DFT results

(SiO2)0.79(GeO2)0.185(Al2O3)0.026 glass by r2SCAN+rVV10 (remark: a learned potential made the glass) -> density 2.542 g/cm3, Young's modulus of elasticity 67.832 GPa, average cation coordination 4.020, average bond distance 1.650 angstrom, E_form -2.746 eV atom⁻¹
Al2 B2 Ca1 O7 (space group R-3c), lanthanum incorporated on the calcium sublattice by r2SCAN with HSE06 band edges -> 0–0 transition energy for hole capture starting from charge state 0 5.69 eV, relaxation energy for hole capture in charge state 0 2.18 eV, mean phonon energy of the q → q + 1 hole-capture transition with q = 0 87 meV, classical hole capture barrier from the configuration coordinate diagram (initial charge 0) 1.42 eV, emission peak energy for radiative hole capture in charge state 0 3.52 eV, PL band width W(300 K) for hole capture by the 0 state 1.06 eV
As2 Ge1 Sc4 Se1 (space group P2/m) by r²SCAN -> average atomic basin volume of scandium from Bader analysis 11.3 Å3, average atomic basin volume of germanium from Bader analysis 30.5 Å3, average atomic basin volume of arsenic from Bader analysis 30.1 Å3, average atomic basin volume of selenium from Bader analysis 29.3 Å3
As4 Cd1 Sn2 Zn1 (space group I-4) by r2SCAN + SOC (remark: The undoped crystal's own electrons and holes change the coefficient by 10 μV/K or more up to 10¹⁸ per cm³ at 300 K, up to 10¹⁹ at 600 K and up to 10²⁰ at 900 K, and the second set's often at heavier doping and lower temperature too. Those values, of which some even have their sign reversed, hang on the gap, and on giving electrons and holes the same relaxation time. r2SCAN usually makes a gap too narrow. HSE06 gives these bands a gap of 0.45 eV) -> undoped a-axis Seebeck coefficient at 300 K -113 μV/K, undoped a-axis Seebeck coefficient at 600 K -83 μV/K, undoped a-axis Seebeck coefficient at 900 K -70 μV/K, undoped c-axis Seebeck coefficient at 300 K -111 μV/K, undoped c-axis Seebeck coefficient at 600 K -79 μV/K, undoped c-axis Seebeck coefficient at 900 K -65 μV/K
B6 Ba2 O12 Sr1 (space group R-3c) by r²SCAN -> B/G 2.72, compressional wave velocity 4.51 km s⁻¹, shear sound velocity 2.24 km s⁻¹, average sound velocity 2.51 km s⁻¹, Debye temperature θ_D 316 K, κ_ph,min 0.89 W/m-K
Nb3Ba/amorphous ZrO2 interface by r2SCAN with HSE06 band edges (remark: a learned potential made the glass; doubtful) -> E_F − E_v at the interface 4.354 eV
Ac3 Al2 O9 Ti1 (space group C2/m) by r2SCAN+U -> energy above the hull (EAH) 7 meV atom⁻¹, density 8.54 g/cm3, formation energy E_f calculated with spin–orbit coupling (SOC) -3.634 eV atom⁻¹
hcp aluminum by HISS -> volume 16 Å^3/atom; vs expt.: Al (Fm-3m): volume 16.60 Å³/atom (diffraction)
Sc4RhPdCu2 (space group R-3m) by r²SCAN (remark: metallic, and in good metals electrons carry most of the heat) -> B/G 2.59, compressional wave velocity 5.24 km s⁻¹, shear sound velocity 2.65 km s⁻¹, average sound velocity 2.97 km s⁻¹, Debye temperature θ_D 343 K, κ_ph,min 0.88 W/m-K
Ca1 Ir1 K3 O6 (space group R-3c) by r²SCAN -> ρ × λ (worst axis) 103 ×10⁻¹⁶ Ω m², current spin polarisation P 100 %
Nb1 Si1 Ti1 (space group Fmmm) by PET-OMat-S (machine-learned potential) -> min. optical phonon freq. at Γ (imag. as negative) 147.4 cm^-1
Pb1 Pd1 Ti1 (space group F-43m) by SCAN -> volume 20 Å^3/atom
Ba1 Cl8 Sn1 Sr2 (space group Pmmm) by r2SCAN+rVV10 -> occupied Cl 3p band centre relative to the VBM -1.99 eV
Ga2 N1 Sb1 (space group P3m1), 5 GPa by PET-OMat-S (machine-learned potential) -> min. optical phonon freq. at Γ (imag. as negative) 36.35 cm^-1
Ba2 Cu1 O4 Sc1 (space group P4/mmm) by a model fitted to full electron-phonon transport (PBEsol, on bands fitted to HSE06's) -> n-type PF_max (averaged over directions, model fitted to full electron-phonon matrix elements) 4.3 μW/(cm K²)
Bi1 La1 O6 Pb2 (space group C2/m) by SOGGA -> harmonic average of the effective mass of holes over crystal directions 1.242 mₑ, Voigt–Reuss–Hill shear modulus 38.07 GPa, Hill-averaged Young's modulus 99.43 GPa, isotropic Poisson ratio (VRH) 0.306, polycrystalline longitudinal sound velocity 3.923 km s⁻¹